First-principles data

At the DFT-r2SCAN level, orthorhombic NiTaV [Imma] shows a magnetic moment of 0.27 μB per atom. At the SOGGA11 level, Heusler CuNi2Sn (+1% uniaxial strain along [110]) shows a calculated E_gap of 0.00 eV. According to DFT-r2SCAN, CeTcPH [P4/nmm] has an interband ε_2 at 0.5 eV of 42, an interband ε_2 at 0.75 eV of 30, an interband ε_2 at 1 eV of 26, an interband ε_2 at 1.25 eV of 25, an interband ε_2 at 1.5 eV of 21 and an interband ε_2 at 2 eV of 15. According to DFT-PBEsol, tetragonal CoFe2MnNi [P4mm] (remark: doubtful) has a heat of formation of 0.01 eV/atom. At the DFT-PBEsol level, orthorhombic Ni3RuV4Zr4 [Amm2] shows a N(E) within ~0.4 eV of E_F of 1.111 states/eV per atom. According to evGW0 from r2SCAN, triclinic Al2HgSe3Te [P1] has an evGW0 direct band gap of 2.72 eV. At the DFT-r2SCAN level, the a-ZrO2/crystalline Ru3Hf interface (remark: a learned potential made the glass; this method failed its lab check) shows an effective work function of the metal on the dielectric of 3.926 eV. At the DFT-r2SCAN level, a (010) slab of orthorhombic Ca2O4Pd [Pbam] (outermost layer O, subsurface Pd, from the bulk band edges) shows a surface ionization energy of 6.48 eV. According to DFT-r2SCAN, tetragonal Nb2Pd9Zn [P4/mmm] has a (ρλ)_max (worst transport axis) of 77.4 ×10⁻¹⁶ Ω m². At the DFT-r2SCAN level, monoclinic NO5Sc5 [C2/m] shows a bulk resistivity at room temperature of 19.3 μΩ·cm. According to DFT-r2SCAN, La2Pd6Ge3 [P-62m] has an interband ε_2 at 0.5 eV of 44, an interband ε_2 at 0.75 eV of 41, an interband ε_2 at 1 eV of 33, an interband ε_2 at 1.25 eV of 26, an interband ε_2 at 1.5 eV of 24 and an interband ε_2 at 2 eV of 20. At the DFT-PBEsol level, hexagonal Au2Ba [P6/mmm] shows a lowest optical-branch frequency at the BZ center (negative for an imaginary mode) of 47.76 1/cm. According to r2SCAN+rVV10, cubic trifluorosulfonium tetrafluoroborate [I23] has a volume per atom of 24.8 A^3/atom. As measured, (SF3)(BF4) (Pnma) has a volume of 13.77 Å³/atom (diffraction). According to MACE-MPA-0 (machine-learned potential), tetragonal Mn4NiPd3 [P4/mmm] has a heat of formation of -0.19 eV/atom. According to r2SCAN+U, trigonal cobalt(II) antimonate [P-31m] has a size of the Sb NMR quadrupolar coupling C_Q of 82.0 MHz, a highest-frequency Sb NQR line of 24.6 MHz, a V_zz(O) of -11.3 ×10²¹ V/m², an EFG asymmetry (O) of 0.31, a size of the O NMR quadrupolar coupling C_Q of 7.01 MHz and a highest-frequency O NQR line of 2.06 MHz. According to DFT-r2SCAN, orthorhombic lithium indium disulfide [Pna2_1] has a n (E ∥ a) of 2.149, a refractive index for light polarized along the b axis of 2.114 and an index of refraction for c-polarized light of 2.156. In the lab, it shows a refractive index of 2.1645 (at 1064 nm, middle principal value, 293 K).